First-principles data

According to r²SCAN, Hf2CoRhAs2 (Pm) has a density-of-states mass of conduction electrons of 2.8 m_e, an effective conduction band density of states (300 K) of 1.2e+20 cm⁻³, an energy offset of the second conduction band from the first of 0.05 eV, a hole effective mass of 0.66 m_e, a DOS effective mass m*_DOS (holes) of 1.0 m_e and an effective density of states in the valence band at room temperature of 2.5e+19 cm⁻³. According to r2SCAN+rVV10, amorphous Zn54Ge30Mg9Ga7 oxide (remark: a learned potential made the glass) has a Cahill–Pohl κ_min at room temperature of 0.96 W/(m·K), a Cahill–Pohl κ_min(T → ∞) of 1.1 W/(m·K), a longitudinal sound velocity of 5.07 km s⁻¹ and a shear-wave velocity VS of 2.59 km s⁻¹. At the GGA-PBEsol level, Sr2LaNbO6 (R-3) (on the lattice of Ba2LaNbO6) shows an εs of 61. When unstrained Sr(La0.5Nb0.5)O3 (alloy) is measured, the static permittivity is 37 (ceramic, microwave frequency). According to GGA-PBEsol, monoclinic zinc tungstate (+1% biaxial strain in the (010) plane) has an average electron effective mass of 1.53 m_e. According to r2SCAN+SOC, tetragonal B2FeMnY (I-4m2) has a μ_orb of Fe (spins ∥ c) of 0.041 μB. According to r2SCAN+rVV10, amorphous HfO2–Y2O3–Al2O3 (71 mol% HfO2, 23.2 mol% Y2O3, 5.8 mol% Al2O3) (remark: a learned potential made the glass) has a specific heat capacity in the harmonic approximation at 100 K of 0.137 J/g·K, a specific heat capacity in the harmonic approximation at 150 K of 0.206 J/g·K, a specific heat capacity in the harmonic approximation at 200 K of 0.260 J/g·K, a specific heat capacity in the harmonic approximation at 250 K of 0.300 J/g·K, a specific heat capacity in the harmonic approximation at room temperature of 0.328 J/g·K and a specific heat capacity in the harmonic approximation at 400 K of 0.365 J/g·K. According to r²SCAN, tetragonal Cu2ErGe2 (I4/mmm) has a daylight transmittance of a 10 nm film of 31 %, a hyperbolic spectral bandwidth Δ(ħω) of 0.00 eV and a mean imaginary dielectric constant ε₂ due to interband transitions at wavelengths of 800 to 2500 nm of 28. According to GGA-PBEsol, rhombohedral Ac2H4S (R-3m) has a lowest zone-center optical phonon frequency (negative if imaginary) of 65.25 cm-1, a direction-averaged optical dielectric constant of 6.424, an isotropically averaged refractive index n(λ → ∞) of 2.534 and a Δn (ne − no) of -0.058. According to r2SCAN+rVV10, Sn2Sb2Se5 (P-3m1) has an EFG Vzz (Sn) of -0.35 ×10²¹ V/m², an EFG asymmetry (Sn) of 0.00, an EFG Vzz (Sb) of -2.63 ×10²¹ V/m², an EFG asymmetry (Sb) of 0.00, a magnitude of the Sb quadrupole coupling constant of 34.5 MHz and a highest ν_NQR(Sb) of 10.4 MHz. According to r²SCAN, tetragonal CuGa2MnPt2Ti2 (P-4m2) has a Cu 3d PDOS per atom integrated over occupied states of 9.7, a barycentre of the filled part of the Cu 3d band referenced to the Fermi energy of -3.55 eV, a Ga 4s PDOS per atom integrated over occupied states of 1.2, a barycentre of the filled part of the Ga 4s band referenced to the Fermi energy of -7.83 eV, a Ga 4p PDOS per atom integrated over occupied states of 2.8 and a barycentre of the filled part of the Ga 4p band referenced to the Fermi energy of -3.99 eV. At the HSE06+D3 level, Cd3BeSe4 (P-43m) shows an average volume per atom of 24 Å³ per atom. According to r²SCAN, monoclinic beryllium diphosphide (C2/c) has an average linear TEC at T = 100 K of 0.7 ×10⁻⁶ K⁻¹, an average linear TEC at T = 200 K of 3.2 ×10⁻⁶ K⁻¹, an average linear TEC at room temperature of 5.1 ×10⁻⁶ K⁻¹, an average linear TEC at T = 400 K of 6.2 ×10⁻⁶ K⁻¹, an average linear TEC at T = 500 K of 6.8 ×10⁻⁶ K⁻¹ and an average linear TEC at T = 700 K of 7.4 ×10⁻⁶ K⁻¹. At the r2SCAN+rVV10 level, La2YTe3 (Immm) shows a N(EF) of 0.65 per eV per atom. At the HSE level, double perovskite MnNiO6Sm2 (remark: 4f levels left out) shows a calculated Eg of 2.9 eV. Measurements on MnNiO6Sm2 (P21/c) find a band gap of 1.8 eV (film, 140 nm, 300 K, valence-band photoemission plus O K-edge absorption). At the r²SCAN level, monoclinic Ba3Ga2Sn7 (P2/m) shows a real part of the dielectric constant at a wavelength of 633 nm of -5.2 and an ε″(633 nm) of 21. According to r²SCAN, monoclinic BiCa8Sn2 (C2/m) has a total DOS at the Fermi energy calculated with SOC of 0.33 per eV per atom. At the r²SCAN level, Cs3H2F (P-3m1) (remark: without LO-TO splitting) shows an ω_max(Γ) of 733 cm-1. According to HSE, a Gd dopant on a vanadium site in scheelite-type lutetium orthovanadate (I41/a) (1 in 4) has a calculated HOMO-LUMO energy gap ΔEHL of 2.207 eV, a net μ_spin per cell of 5 μB and a largest local spin magnetic moment μ_spin of 6.798 μB. According to r²SCAN, CuMgIn4S8 (R3m) has an EFG Vzz (Cu) of 0.68 ×10²¹ V/m², an EFG asymmetry (Cu) of 0.00, a magnitude of the Cu quadrupole coupling constant of 3.64 MHz, a highest ν_NQR(Cu) of 1.82 MHz, an EFG Vzz (Mg) of 0.11 ×10²¹ V/m² and an EFG asymmetry (Mg) of 0.00. At the PET-OMAD-S (machine-learned potential) level, CsRbS (R-3m) shows a polycrystalline shear modulus in the Voigt-Reuss-Hill approximation of 5.93 GPa, a Hill Young's modulus EH of 15.81 GPa, a C11 of 22.40 GPa, a C12 of 11.71 GPa, a C13 of 12.71 GPa and a C33 of 22.65 GPa. According to HSEsol, orthorhombic Ge2IrY (Cmcm) (at 3 GPa) has an average volume per atom of 18 Å³ per atom. According to rev-vdW-DF2, trigonal Pb2Se2SnTe (P-3m1) (+4.5% biaxial strain in the (10-10) plane) has a calculated Eg of 0.0 eV. At the r2SCAN+rVV10 level, C6H18I2N2 (P21/c) shows an energy separation ΔE to the next valence band of 0.00 eV. According to r²SCAN, monoclinic In7Pd4Y3 (C2/m) has an unscreened free-carrier plasma energy ħω_p of 3.59 eV, a minimum unscreened ħω_p over polarizations of 2.65 eV, a lowest bulk plasmon energy of 12.13 eV, a −ε′/ε″ (633 nm) of 0.60, a percentage of solar radiation absorbed by an opaque slab of 36 % and a daylight transmittance of a 10 nm film of 30 %. According to Meep, on r2SCAN+U with the gap of HSE06, double perovskite La2LiMoO6 has a 193 nm extinction ratio as a wire-grid polarizer of 29.9 dB and a wire-grid transmission for the passed polarisation at 193 nm of 28 %. According to r²SCAN, tetragonal BeTe2Zn (I-42d) (temperature: 300) has a largest eigenvalue of κ_lat (r2SCAN, phonon BTE, T = 300 K) of 16.28 W/(m·K), a r2SCAN-BTE orientationally averaged lattice thermal conductivity at room temperature in the isotopically pure limit of 16.87 W/(m·K), a fractional four-phonon contribution to the inverse lifetime of heat-carrying phonons at room temperature from Boltzmann transport theory at the r2SCAN level of 9.2 %, a MFP below which phonons contribute 50% of κ_lat at room temperature (r²SCAN, BTE) of 181.2 nm, a r2SCAN-BTE κl ∥ a at room temperature of 16.28 W/(m·K) and a lattice contribution to the thermal conductivity along b at room temperature (Boltzmann transport, r2SCAN meta-GGA) of 16.28 W/(m·K). At the r2SCAN+U+rVV10 level, monoclinic Cl8CrRb3Tl3 (C2/m) shows an energy above the convex hull of 65 meV atom⁻¹, a calculated density of 3.91 g/cm3 and an E_form (SOC) of -1.549 eV/atom. According to GGA-PBEsol, orthorhombic AsGa5N4 (Imm2) (remark: without LO-TO splitting) has an ω_max(Γ) of 632 cm-1. According to r2SCAN+rVV10, a (010) slab of orthorhombic AsGaSe5Sr2 (Cmc21) (terminated by half a layer of Se over Se) has an occupied surface-state level above the bulk VBM of 0.37 eV and an average surface stress (fxx + fyy)/2 (positive in tension) of 0.4 N/m. At the r²SCAN level, hexagonal Fe9P (P63/mmc) shows a max. atomic moment of 2.85 μB, a spontaneous magnetization of 2.29 T, a magnitude of the spin polarization at the Fermi level of 20 % and an energy gain of the FM state over the most stable alternative spin configuration of 27 meV per magnetic atom. At the r²SCAN level, 119Sn Mössbauer spectroscopy of monoclinic Ca2Ir2Sn (C2/c) shows a Sn Mössbauer isomer shift with respect to CaSnO3 or SnO2 of 1.68 mm/s, a ΔEQ(Sn) of 1.47 mm/s, an EFG Vzz (Sn) of -17.6 ×10²¹ V/m² and an EFG asymmetry (Sn) of 0.24. According to r²SCAN, trigonal Pt4Rh7Ru (P-3m1) has a formation energy from the elements of 0.0 eV/atom.